Computed values

crystal & symmetry & case & experimental value & method & remark & energy of formation [eV per atom] \\
\hline
C$_{7}$H$_{6}$N$_{4}$Zn & C2/c & - & - & r2SCAN+rVV10 & - & -0.01 \\
AuCuSe & C222 & - & - & r2SCAN+rVV10 & - & -0.06 \\
ZnCaSrP$_{2}$ & Cmc2$_{1}$ & - & - & PET-MAD-S 1.6 (machine-learned potential) & - & -1.19 \\
NiFe$_{2}$P & I-4 & - & - & r2SCAN & - & -0.31 \\
NiSrP & P-6m2 & - & - & rMS-RPBEl & - & -0.78 \\
Ti$_{4}$YN$_{6}$ & Cmcm & - & - & r2SCAN & - & -1.83 \\
Zn$_{6}$Sc$_{2}$Ca & P6/mmm & - & - & r2SCAN & - & -0.34 \\
Ni$_{6}$Ge$_{2}$B & P-62m & - & - & r2SCAN & - & -0.28 \\
PtCo$_{3}$Fe$_{4}$ & R-3m & - & - & r2SCAN & - & -0.19 \\
CrCl3 & C2/m & - & formation enthalpy = -136.2 kcal/mol (violet form) & r2SCAN+D3 & D3 may have made this false & -1.59 \\
Hg$_{2}$Zn$_{2}$Cd$_{2}$S$_{3}$Se$_{3}$ & P1 & P1 order with 50% unlike pairs & - & r2SCAN & - & -0.61 \\
AlGaBaO$_{4}$ & C2 & - & - & r2SCAN & - & -2.88 \\
HfSc$_{4}$CN$_{4}$ & R-3m & - & - & r2SCAN & - & -1.81 \\
RuHf$_{8}$Te$_{6}$ & Pmmn & - & - & r2SCAN & - & -0.75 \\
Fe$_{2}$HgCsCl$_{8}$ & C2 & - & - & r2SCAN+U+rVV10 & - & -1.18 \\
Ag$_{8}$GeS$_{6}$ & Pna2$_{1}$ & - & formation enthalpy = -287.9 kJ/mol, or -0.1989 eV/atom (powder, 298 K, EMF with Ag4RbI5 solid electrolyte) & r2SCAN+D4 & - & -0.23 \\
Ni$_{2}$Zr$_{2}$Sc & P4/mbm & - & - & r2SCAN & - & -0.34 \\
CrTl$_{3}$S$_{3}$ & P2$_{1}$/m & - & - & r2SCAN+rVV10 & - & -0.66 \\
C$_{4}$Nb$_{5}$Mo$_{3}$ & Cm & - & - & PBEsol & - & -0.43 \\
Ga2SSe2 & Cm & - & - & PET-OMAD-S (machine-learned potential) & - & -0.59 \\
ordered PoSe$_{1.5}$S$_{0.5}$ & C2/m & - & - & r2SCAN+rVV10 & - & -0.11 \\
AuPtF$_{6}$ & C2/c & - & - & r2SCAN & - & -1.24 \\
InPd$_{2}$ & C2/m & - & InPd2 (Pnma): formation enthalpy = -181.2 kJ/mol, or -0.6261 eV/atom (powder, 320 K, liquid-tin solution calorimetry) & HSE06 & - & -0.72 \\
sodium dichromate & P-1 & - & formation enthalpy = -1978.6 kJ/mol (298 K) & r2SCAN & - & -1.95 \\
PbGaNi$_{2}$Fe$_{4}$ & P-4m2 & - & - & PBEsol & - & 0.07 \\
Y$_{2}$Te$_{3}$O$_{12}$ & Pbcn & - & - & HSE06 & - & -1.67 \\
Sc8Ru2Ag & Imm2 & - & - & r2SCAN & - & -0.32 \\
LiCd2GaS4 & I-42m & - & - & PBEsol & - & -0.85 \\
Ga$_{8}$In$_{3}$Sr$_{3}$ & Immm & - & - & r2SCAN & - & -0.42 \\
ZnIrZrCa$_{7}$ & Cmcm & - & - & r2SCAN & - & -0.23 \\
NiCo$_{3}$Hf$_{2}$Si$_{4}$ & P-4m2 & - & - & vdW-DF-cx & doubtful: it includes the strain energy of another functional's geometry & -0.77 \\
zinc-blende cadmium sulfide & - & - & formation enthalpy = -147.6 kJ/mol, or -0.7651 eV/atom (powder, 298 K, oxide melt drop solution calorimetry) & HSE06 & - & -0.77 \\